orthorhombic Ce(CN₂)F [Cmcm, orthorhombic] / HSE06 hybrid DFT / calculated least direct gap 3.53 eV
Cs2TlSbF6 [R3] / HSE06 hybrid DFT / calculated least direct gap 4.99 eV / calculated band gap with spin-orbit coupling 4.52 eV / calculated least direct gap with spin-orbit coupling 4.53 eV
rhombohedral RbNa₂AlH₆ [R3, rhombohedral] / r2SCAN meta-GGA / calculated least direct gap 3.64 eV
orthorhombic RbTc₂F₁₁ [Ibam, orthorhombic] / HSE06 hybrid DFT / calculated least direct gap 2.33 eV
Cu2S [P21] / HSE06 hybrid DFT / calculated least direct gap 0.78 eV / calculated band gap with spin-orbit coupling 0.65 eV / calculated least direct gap with spin-orbit coupling 0.77 eV; vs experiment: Cu2S (phase not stated): band gap 1.2 eV; Cu2S (γ): smallest direct gap 1.7 eV (film, 300 K, transmission and reflection)
monoclinic ZrO2 [P21/c] / HSE06 hybrid DFT / calculated least direct gap 5.26 eV; vs experiment: smallest direct gap 5.3 eV (monoclinic, electron energy loss spectroscopy)
monoclinic CsK₂InBr₄ [P2/m, monoclinic] / r2SCAN+rVV10 / calculated least direct gap 3.51 eV
orthorhombic mercury(II) sulfate [Pmn2₁, orthorhombic] / HSE06 hybrid DFT / calculated least direct gap 3.71 eV / calculated band gap with spin-orbit coupling 3.13 eV / calculated least direct gap with spin-orbit coupling 3.69 eV; vs experiment: band gap 4.13 eV (298 K, UV-Vis-NIR transmittance)
orthorhombic sulfurous anhydride [Aea2, orthorhombic] / r2SCAN+rVV10 / calculated least direct gap 3.58 eV
Ba2YInTe5 [Cmc21], on the r2SCAN+rVV10 structure / CAM-B3LYP / calculated least direct gap 3.77 eV; vs experiment: band gap 1.36 eV (powder, diffuse reflectance)
orthorhombic RbCuZrSe₃ [Cmcm, orthorhombic] / HSE06 hybrid DFT / calculated least direct gap 1.00 eV / calculated band gap with spin-orbit coupling 0.95 eV; vs experiment: band gap 0.95 eV (diffuse reflectance)
triclinic AgMn(SeO₄)₂ [P1̄, triclinic] / r2SCAN meta-GGA / calculated least direct gap 1.20 eV
Ag6SeSCl2 [P1] / HSE06 hybrid DFT / calculated least direct gap 2.12 eV / calculated band gap with spin-orbit coupling 1.55 eV
MgHgI2 [R-3m] / HSE06 hybrid DFT / calculated least direct gap 3.46 eV / calculated band gap with spin-orbit coupling 3.06 eV / calculated least direct gap with spin-orbit coupling 3.40 eV
Ag2HgSnTe2Se2 [C2] / HSE06 hybrid DFT / calculated least direct gap 0.45 eV
rhombohedral CsLaTe₂ [R3̄m, rhombohedral] / HSE06 hybrid DFT / calculated least direct gap 2.73 eV / calculated band gap with spin-orbit coupling 1.91 eV
KCrH4 [P-1] / r2SCAN meta-GGA / calculated least direct gap 2.97 eV
Rb2Ag2SiS4 [C2/c] / HSE06 hybrid DFT / calculated least direct gap 3.64 eV / calculated band gap with spin-orbit coupling 3.52 eV
monoclinic SrAg₂SnSe₂S₂ [C2, monoclinic] / HSE06 hybrid DFT / calculated least direct gap 1.39 eV / calculated band gap with spin-orbit coupling 0.81 eV / calculated least direct gap with spin-orbit coupling 1.39 eV
tetragonal NiPt₃S₄ [P4₂/m, tetragonal] / HSE06 hybrid DFT / calculated least direct gap 1.49 eV
monoclinic Cd₂BrCl₃ [Pm, monoclinic] / HSE06 hybrid DFT / calculated least direct gap 4.39 eV / calculated band gap with spin-orbit coupling 4.30 eV
cubic Ra₂FePaO₆ [Fm3̄m, cubic] / HSE06 hybrid DFT / calculated least direct gap 3.57 eV / calculated band gap with spin-orbit coupling 3.29 eV
wurtzite gallium monoarsenide [P6₃mc, hexagonal] / GW (G0W0@r2SCAN) / calculated least direct gap 1.45 eV / quasiparticle weight at valence top 0.78 / quasiparticle weight at conduction bottom 0.79 / calculated band gap with spin-orbit coupling 1.35 eV / calculated least direct gap with spin-orbit coupling 1.35 eV; vs experiment: GaAs (phase not stated): band gap 1.4 eV (direct, absorption edge); GaAs (zincblende, F-43m): band gap 1.43 eV
tetragonal CsRa₂Nb₃O₁₀ [P4/mmm, tetragonal] / HSE06 hybrid DFT / calculated least direct gap 3.21 eV / calculated band gap with spin-orbit coupling 2.73 eV / calculated least direct gap with spin-orbit coupling 2.99 eV